BaSrPbCl6 (P-31c) was studied in r²SCAN+rVV10, where its ΔE$_{hull}$ equals 104 meV/atom, its E$_{coh}$ equals 4.06 eV atom⁻¹, its crystallographic density D$_x$ equals 3.50 g cm⁻³ and its SOC-corrected formation energy equals -2.338 eV atom⁻¹.
Within r2SCAN meta-GGA, Ag2Zn2Sn (P4/mbm) is found to have an Ag 4d projected DOS at the Fermi level (states/eV per Ag atom) of 0.045, a Zn 3d projected DOS at the Fermi level (states/eV per Zn atom) of 0.005, a Sn 5s projected DOS at the Fermi level (states/eV per Sn atom) of 0.094 and a Sn 5p projected DOS at the Fermi level (states/eV per Sn atom) of 0.41.
Mo$_2$NCl$_8$ (P2/c) was studied in r²SCAN+U+rVV10, where its shear modulus of elasticity equals 7.9 GPa, its modulus of elasticity in tension equals 19.2 GPa, its Poisson's ratio (μ) equals 0.22, its crystallographic density D$_x$ equals 2.97 g cm⁻³, its bulk modulus equals 11.4 GPa and its universal anisotropy index A^U equals 0.41.
Within r²SCAN with HSE06 band edges, the cadmium telluride (001)/lead interface (remark: this method failed a lab check: a barrier's change between two contacts on one III–V crystal; this method failed a lab check: a barrier's change between two nitrides or other such compounds on Si or Ge) is found to have an n-type Schottky barrier of 0.285 eV and a p-type Schottky barrier of 0.958 eV. In experiments on Pb on CdTe, the Schottky barrier for electrons is 0.68 eV (300 K, n-type; average where reported values spread).
Within r²SCAN+D3(BJ)-ATM, Zr$_3$PdZn$_2$ (P4/mmm) is found to have an average DOS within approximately ±0.4 eV of the Fermi level of 0.720 states/eV per atom.
Within r²SCAN+rVV10, K$_4$PI (Pnma) is found to have a ΔE$_{hull}$ of 0.0 meV/atom, an E$_{coh}$ of 2.25 eV atom⁻¹, a crystallographic density D$_x$ of 2.29 g cm⁻³ and a SOC-corrected formation energy of -0.800 eV atom⁻¹.
Within r²SCAN0, C$_8$H$_{14}$O$_4$ (P1) (+1% biaxial strain parallel to (010)) is found to have a calculated smallest direct gap of 8.010 eV.
SrMo3O6(PO4)2 (P21/m) (at 300 K) was studied in r²SCAN+U, where its volumetric heat capacity at constant volume equals 2.16 MJ/(m³ K).
Within r2SCAN meta-GGA, V$_5$S$_4$ (I4/m) (+2.4% biaxial strain parallel to (100)) is found to have a cell length c of 3.244 Å, a crystallographic density D$_x$ of 4.898 g cm⁻³, a nearest-neighbor distance averaged over all atoms of 2.357 Å, a shortest V–neighbor distance in the first coordination shell of 2.324 Å, a longest V bond length in the first coordination shell of 2.635 Å and an out-of-plane strain normal to (100) of -2.104 %. Measurements on unstrained V5S4 (I4/m) find a = 8.988, c = 3.224 Å (diffraction).
C$_{12}$H$_6$N$_4$O$_2$S$_2$ (P2$_1$/c) was studied in r²SCAN+rVV10, where its b-axis hole effective mass equals 1.3 m0, its a-axis hole effective mass equals 1.5 m0 and its out-of-plane hole effective mass (⊥ ab) equals 31 m0.
Within r²SCAN + spin-orbit coupling, holes in CaO2 (Pna21) (remark: The holes are so heavy that they may hop rather than move in bands, which the calculation assumes) is found to have a S (300 K, doping 1e+18 cm⁻³) of 789 μV K⁻¹, a S (300 K, doping 1e+19 cm⁻³) of 591 μV K⁻¹, a S (300 K, doping 1e+20 cm⁻³) of 394 μV K⁻¹ and a S (300 K, doping 1e+21 cm⁻³) of 204 μV K⁻¹.
Within HSE06 hybrid DFT, M'-type YTaO$_4$ is found to have an ε$_∞$ of 4.08, a refractive index of 2.02, a birefringence magnitude of 0.084, a sub-bandgap reflectance of 0.114 and an α$_e$ of 8.90 Å³ per formula unit.